DFT results

At the r2SCAN level, TiMo3Al2C2 (titanium molybdenum aluminum carbide) (P3m1) shows a formation energy of -0.40 eV/atom.
According to r2SCAN, Eu2PH (R-3m) has a volume of 23.1 Å³/atom.
At the r2SCAN+rVV10 level, RbLiSb2O6 (P6_3/mcm) shows a theoretical least direct gap of 4.09 eV.
According to r2SCAN, bcc Na has a volume of 37.7 Å³/atom. Measurements on it find a volume of 37.71 Å³/atom (5 K, diffraction).
According to r2SCAN+rVV10, Cs3ScICl5 (C2/c) has an electron self-trapping energy of 0.63 eV and a depth of the self-trapped electron's level of 1.36 eV.
According to r2SCAN+rVV10, C15 ThRu2 has a density of 13.09 g/cm³, an energy above competing phases of 51 meV/atom, a cohesive energy of 6.88 eV/atom and a states at Fermi level of 1.20 per eV per atom.
At the r2SCAN level, Ti2CGe MAX phase (-1.5% uniaxial strain along [0001]) shows a density of states within about 0.2 eV of the Fermi level of 0.390 states/eV per atom, an energy relative to the unstrained cell of 2.585 meV/atom and a uniaxial stress, positive in tension of -4.165 GPa.
At the r2SCAN level, MgHfN2 (magnesium hafnium nitride) (R-3m) shows a shear modulus of 143.9 GPa and a Young's modulus of 347 GPa.